When CsCuCrF6 (P41) is calculated with r²SCAN (remark: the magnetic order is undecided), the net moment is 0.00 μB/atom.

When Cs2KMnCl6 (I4/mmm) is calculated with r2SCAN+U+rVV10 (remark: the magnetic order is undecided), the net moment is 0.40 μB/atom.

We ran r²SCAN on Na2S2O5 (P21/m) and found that its net moment is 0.00 μB/atom.

When ZrCoH3 (Cmcm) is calculated with r²SCAN, the net moment is 0.00 μB/atom.

When BaAl2Ge2 (Pnma) is calculated with r²SCAN, the net moment is 0.00 μB/atom.

We ran r²SCAN on Nb3Ru (Cmmm) and found that its net moment is 0.00 μB/atom.

When FeBe2 (P63/mmc) is measured, the saturation moment per atom is 0.6467 μB (5 K, magnetization). We ran GGA-PBE on FeBe2 (P-62m) and found that its net moment is 0.00 μB/atom.

We ran r²SCAN on LaNiC2 (Amm2) and found that its net moment is 0.00 μB/atom.

When PbSn(CN2)2 (Pmc21) is calculated with r2SCAN+rVV10, the net moment is 0.00 μB/atom.

When B2C2O7 (R32) is calculated with r²SCAN, the net moment is 0.00 μB/atom.

We ran GGA-PBEsol on TcRuAl2 (Fm-3m) and found that its net moment is 0.00 μB/atom.

When SiTe (R3m) is calculated with GGA-PBE, the net moment is 0.00 μB/atom.